First-principles data

| formula | symmetry | case | experiment | theory | remark | result |
|---|---|---|---|---|---|---|
| CsV3Se3 | P21/m | - | - | r2SCAN+D4 | - | shear modulus 14 GPa; Young's modulus E 36 GPa |
| YRhO3 | Pnma | - | - | DFT (r2SCAN) | - | ratio of bulk to shear moduli (K/G) 2.65; v_l 6.65 km/s; shear sound velocity 3.33 km/s; mean sound velocity v_m 3.74 km/s; Debye temp. 494 K; minimum lattice contribution to the thermal conductivity 1.5 W/m·K |
| La6RuRh2Pd | R3 | - | - | DFT (r2SCAN) | - | shortest La–Ru distance 2.81 Å; shortest La–Rh distance 2.89 Å; shortest La–Pd distance 2.97 Å |
| VIr | Pm-3m | - | VIr (P4/mmm): volume = 14.00 Å³/atom (diffraction) | DFT (LDA) | doubtful | V/N 13.5 Å3/atom |
| BaAuIn2Ge | I4mm | - | - | DFT (LDA) | - | electronic density of states near the Fermi level (within about 0.2 eV) 0.338 states/eV per atom |
| eta2-CuAl | - | - | linear thermal expansion coefficient = 11.9 10⁻⁶/K | DFT (r2SCAN) | - | mean linear expansion coefficient α at 100 K 7.2 10⁻⁶/K; mean linear expansion coefficient α at 200 K 11.6 10⁻⁶/K; mean linear expansion coefficient α at 300 K 13.0 10⁻⁶/K; mean linear expansion coefficient α at 400 K 13.5 10⁻⁶/K; mean linear expansion coefficient α at 500 K 13.8 10⁻⁶/K; mean linear expansion coefficient α at 700 K 14.1 10⁻⁶/K |
| LaVS4 | P-1 | - | - | r2SCAN+rVV10 | - | mass density 4.19 g/cc; decomposition energy ΔE_d (compound minus competing phases) 104 meV atom⁻¹; E_coh 5.10 eV/atom; DOS at the Fermi level 0.13 per eV per atom |
| BaZn2(BO3)2 | P2_12_12_1 | - | - | a photodiode's simulation (drift-diffusion, with HSE06's gap and AMSET on r2SCAN's bands) | - | photodiode cut-off frequency 0.101 GHz; bandwidth-efficiency product (BEP) 0.09 GHz; J_sat 68.1 A/cm²; quantum efficiency at a wavelength of 213 nm 86 % |
| CaPO3 | P2_1/c | - | - | r2SCAN shifted to the HSE06 gap | - | n(0) 1.62; electronic dielectric constant 2.62; n at 589 nm 1.63; long-wavelength Δn 0.044; Δn(589 nm) 0.046; Abbe value 58 |
| CaSn4 | Cmcm | - | - | DFT (r2SCAN) | - | small-sphere absorption in water over the 400–700 nm range 11 μm²/μm³; small-sphere absorption in water over the 700–1350 nm range 2.4 μm²/μm³ |
| Sr2BN2H | R-3m | at the lattice parameters of Ba2BN2H | - | hybrid DFT (HSE06) | - | calculated bandgap 3.44 eV |
| ScGe | I41/amd | - | - | DFT (r2SCAN) | - | bulk modulus 96 GPa |
| HoFeB | P4/nmm | - | - | r2SCAN+rVV10 | - | heat of formation -0.34 eV/atom |
| KMo3O6(PO4)2 | P2_1/m | - | - | r2SCAN+U | - | formation energy relative to the convex hull 0.0 meV atom⁻¹; mass density 3.68 g/cc |
| Ga3PTe3 | Cm | - | - | HSE06 with spin–orbit coupling | - | Seebeck coefficient along the maximum-conductivity direction at zero doping and T = 600 K 59 μV/K; Seebeck coefficient along the maximum-conductivity direction at zero doping and T = 900 K 57 μV/K; S (undoped, second-best conducting axis, 300 K) -478 μV/K; S (undoped, second-best conducting axis, 600 K) -347 μV/K; S (undoped, second-best conducting axis, 900 K) -306 μV/K |
| Hg2ZnSeTe2 | Imm2 | uniaxial [100] strain of -2.4% | - | PET-OMAD-S (machine-learned potential) | - | V/N 30.0 Å3/atom |
| Cs3Mn2SnBr9 | P-3m1 | - | - | r2SCAN+U+rVV10 | - | calculated E_g^dir 2.85 eV; calculated E_gap with SO coupling 2.46 eV |
| AgGaS1.792Se0.208 | I-42d | random alloy | - | DFT (r2SCAN) | - | V/N 21.8 Å3/atom |
| Ti2Pt2Cu2ZnAl | P-4m2 | - | - | DFT (r2SCAN) | - | V/N 14.2 Å3/atom |
| NiAs-type CuSn | - | - | - | r2SCAN with the coupling to phonons | - | Sommerfeld constant γ from r2SCAN 1.97 mJ/(mol K²) |
| Mg2ZnWN4 | Pmn2_1 | - | - | r2SCAN+rVV10 | - | shear modulus 61 GPa; Young's modulus E 161 GPa |
| BaPd2Ga2Al | Cmcm | - | - | DFT (r2SCAN) | metallic, and in good metals electrons carry most of the heat | ratio of bulk to shear moduli (K/G) 2.27; v_l 4.41 km/s; shear sound velocity 2.33 km/s; mean sound velocity v_m 2.60 km/s; Debye temp. 285 K; minimum lattice contribution to the thermal conductivity 0.68 W/m·K |
| NaCdSe | P-1 | - | - | r2SCAN+rVV10 shifted to the HSE06 gap | - | calculated absorption edge offset above E_g 0.32 eV; E_onset (direct absorption, α = 10/μm) 2.78 eV; coefficient of direct absorption for 589 nm light 2.4 per μm; limiting efficiency of a 0.5-micrometre-thick solar cell based on the direct absorption spectrum 17.9 % |
| Ru3Co3Ni | I4mm | (001) in-plane biaxial strain of -1.5% | - | DFT (r2SCAN) | - | net magnetization 1.16 μ_B/atom |
| La2TiRh3As4 | P-4m2 | - | - | DFT (r2SCAN) | - | occupation n_5d per La atom 2.2; band center ε_5d − E_F of occupied La states -2.80 eV; occupation n_4f per La atom 0.2; band center ε_4f − E_F of occupied La states -1.83 eV; occupation n_3d per Ti atom 2.9; band center ε_3d − E_F of occupied Ti states -1.85 eV |
| K2Se2O7 | C2/c | conduction electrons | - | HSE06 with spin–orbit coupling | - | 300 K Seebeck coefficient when doped to 1e+18 carriers per cubic centimeter -447 μV/K; 300 K Seebeck coefficient when doped to 1e+19 carriers per cubic centimeter -253 μV/K; 300 K Seebeck coefficient when doped to 1e+20 carriers per cubic centimeter -93 μV/K; 300 K Seebeck coefficient when doped to 1e+21 carriers per cubic centimeter -21 μV/K |
| Sr3AgPtO6 | R-3c | - | - | DFT (r2SCAN) | - | largest spin magnetic moment in an atom-centered sphere 0.17 μ_B |
| AgCuGa2Se4 (101) | I-4 | Se-terminated, with Ga, Se and Ga beneath and, on the other side, Cu-terminated, with Se beneath | - | DFT (r2SCAN) | - | γ_avg 0.38 J m⁻²; mean tensile surface stress averaged over in-plane directions 0.0 N/m |
| La2RuSn2 | C2/m | - | - | DFT (r2SCAN) | - | main component V_zz of the EFG tensor at Ru -4.79 ×10²¹ V/m²; (V_xx − V_yy)/V_zz at the Ru site 0.68; magnitude of C_Q(Ru) 53.3 MHz; highest Ru NQR frequency 14.9 MHz |
| Ca4GeS5 | I4 | - | - | DFT (r2SCAN) | - | calculated energy gap of the non-polar reference 2.01 eV |
| Pd2CuAuZn | Cmcm | - | - | DFT (PBEsol) | - | bulk modulus 175 GPa |
| MgZn2WO6 | R3 | - | - | DFT (PBEsol) | - | electron effective mass m* 1.30 mₑ |